First-principles data

spinel Co₃Se₄ by DFT-r2SCAN -> compression modulus 89 GPa
NbMo₃ (Fm3̄m, cubic) by r2SCAN+rVV10 -> compression modulus 254 GPa
L12 Zr₃Al by vdW-DF3-opt2 -> compression modulus 104 GPa
Re₃SnGe₂ (P6/mmm, hexagonal) by SevenNet-l3i5 (machine-learned potential) -> compression modulus 156 GPa
Ni₂B (C2/m, monoclinic) by DFT-r2SCAN -> compression modulus 256 GPa; vs experimental value: Ni2B (I4/mcm): bulk modulus 236.8 GPa (powder, high-pressure X-ray diffraction)
MoFe₂GaN (P4/mmm, tetragonal) by DFT-r2SCAN -> compression modulus 213 GPa
Ti₃WGe₄Sb₄ (P4mm, tetragonal) by DFT-r2SCAN -> compression modulus 118 GPa
ThFe₄Ni₈ (I4/mmm, tetragonal) by DFT-r2SCAN -> compression modulus 176 GPa
ZrTi2SnN (Cmcm) by DFT-r2SCAN -> compression modulus 140 GPa
FeNiRhPd (Pmmm, orthorhombic) by DFT-r2SCAN -> compression modulus 205 GPa
Sr₂RhPtSn₄ (Amm2, orthorhombic) by DFT-r2SCAN -> compression modulus 62 GPa
Ca₂Rh₂AsP (Pmc2₁, orthorhombic) by DFT-r2SCAN -> compression modulus 91 GPa